Calculated properties

compound, symmetry, case, lab value, theory, remark, result
trigonal VWC, P3m1, -, -, DFT-r2SCAN, -, ε2^inter(3 eV) 20; ε2^inter(5 eV) 12
monoclinic GaSbO₄(111̄) surface, P2₁/c, -, -, DFT-r2SCAN, -, VBM depth below vacuum 8.1 eV
chalcopyrite ZnSiAs2, I-42d, -, -, DFT-r2SCAN, -, total magnetic moment per atom 0.0 μB/atom
tetragonal TaPd₅Cu₂, I4/mmm, -, -, DFT-r2SCAN, -, per-atom electron population of the occupied Ta(5d) states 3.6; occupied Ta 5d band center relative to the Fermi level -3.57 eV; per-atom electron population of the occupied Pd(4d) states 9.3; occupied Pd 4d band center relative to the Fermi level -3.47 eV; per-atom electron population of the occupied Cu(3d) states 9.8; occupied Cu 3d band center relative to the Fermi level -2.32 eV
α-Ga4GeO8, C2/m, start: r²SCAN, -, GW (G₀W₀@r2SCAN), -, calculated energy gap 5.0 eV
SrB2PtO6, R-3, -, -, DFT-r2SCAN, -, atomic volume 12 Å3/atom
trigonal Pt₂ZrO₆, P3̄1m, -, -, DFT-r2SCAN, -, strongest infrared line wavenumber 522 cm^-1; IR intensity of the most intense mode 5014 km/mol; IR intensity summed over all modes 9496 km/mol; maximum polar-mode LO frequency ωLO 697 cm^-1
orthorhombic Ba₂Rh₂Ir₃B₄, Fmmm, -, -, DFT-r2SCAN, -, elastic modulus c11 363 GPa; elastic modulus c12 98.4 GPa; elastic modulus c13 96.4 GPa; elastic modulus c22 243 GPa; elastic modulus c23 121 GPa; elastic modulus c33 352 GPa
triclinic Zn₄Sn₃RuP₁₆O₄₈, P1, -, -, DFT-r2SCAN, -, shear modulus G 23 GPa; Young modulus 59 GPa
MnFeB2, Amm2, -, -, DFT-r2SCAN, -, pressure dependence ∂νi/∂P of the highest-frequency vibration 3.3 cm-1/GPa; Grüneisen constant of the highest-frequency vibration 0.99; lowest Grüneisen parameter among modes from 50 cm-1 upward 0.99; bulk modulus of elasticity 238 GPa
orthorhombic Sc₃AuN, Imma, -, -, DFT-r2SCAN, -, "plasma frequency 2.81 eV; vF,rms 2.60 ×10⁵ m/s; ρ0 × λ 18.9 ×10⁻¹⁶ Ω m²; minimum plasma energy ħω_p 2.64 eV; largest principal value of ωp 3.02 eV; best-axis ρλ 15.3 ×10⁻¹⁶ Ω m²"
monoclinic BaSrGeS₄, P2₁/m, -, -, r2SCAN+rVV10, has imaginary modes; without LO-TO splitting, highest phonon wavenumber at q = 0 (without LO–TO splitting) 416 cm^-1
trigonal Al₃PBi₂, P3m1, -, -, DFT-PBEsol, -, incompressibility 52 GPa
open-framework Si (Si24), -, "uniaxially strained by +1.6% along [010], zero transverse strain", "unstrained Si (diamond cubic, Fd-3m): highest zone-centre phonon = 520 cm⁻¹ (single crystal, micro-Raman)", DFT-PBEsol, without LO-TO splitting, highest phonon wavenumber at q = 0 (without LO–TO splitting) 512 cm^-1
monoclinic TiSn₂PtSe₈, P2/m, "neutral selenium-site vacancy (VSe) (next to 1 Sn and 2 Ti), 24-atom cell, μi = μi(pure element)", -, PET-MAD-S 1.6 (machine-learned potential), doubtful: it includes the strain energy of another functional's geometry, energy of formation 1.8 eV
monoclinic Ca₂RuCu₃O₆, C2/m, -, -, MACE-MPA-0 (machine-learned potential), -, atomic volume 14 Å3/atom
rhombohedral Ca₂ZnMoO₆, R3, -, -, DFT-r2SCAN, -, effective mass of electrons in the (001) plane 4.6 m₀; electron mass parallel to the c-axis 8.2 m₀
tetragonal BaCaAsF, P4/nmm, -, -, r2SCAN+rVV10, -, electric field gradient Vzz at F -1.35 ×10²¹ V/m²; EFG asymmetry parameter η at the F site 0.00
monoclinic Er₂S₃, P2₁/m, -, -, r2SCAN shifted to the HSE06 gap, 4f levels left out, calculated offset of the absorption onset above the band gap 0.61 eV; energy at which direct absorption first reaches 10 per micrometre 3.73 eV; direct-transition absorption coefficient α(589 nm) 0.020 per μm; theoretical maximum power conversion efficiency of a 0.5 μm thick solar cell from direct absorption 8.9 %
CeB2O4Cl, P-1, -, volume = 13.26 Å³/atom (diffraction), r2SCAN+U, -, atomic volume 13 Å3/atom
monoclinic Sr₂CAs₂ClBr, Cm, "uniaxially strained by -1.5% along [010], zero transverse strain", -, DFT-HSE06, -, lowest optical-branch frequency at the BZ center (negative for an imaginary mode) 36.46 cm^-1
tetragonal Sc₃MgRu₂, P4/mmm, -, -, DFT-r2SCAN, -, "plasma frequency 4.67 eV; vF,rms 5.21 ×10⁵ m/s; ρ0 × λ 12.3 ×10⁻¹⁶ Ω m²; minimum plasma energy ħω_p 4.53 eV; largest principal value of ωp 4.95 eV; best-axis ρλ 11.5 ×10⁻¹⁶ Ω m²"
cubic PdPt₆Cu, Fm3̄m, -, -, DFT-r2SCAN, -, L* value 90; a* (CIELAB colour) 0.00; b* 4; CIELAB chroma 4
orthorhombic Na₂LiF₃, Immm, -, -, DFT-HSE06, -, calculated Eg^dir 9.13 eV; calculated energy gap including spin-orbit interaction 9.12 eV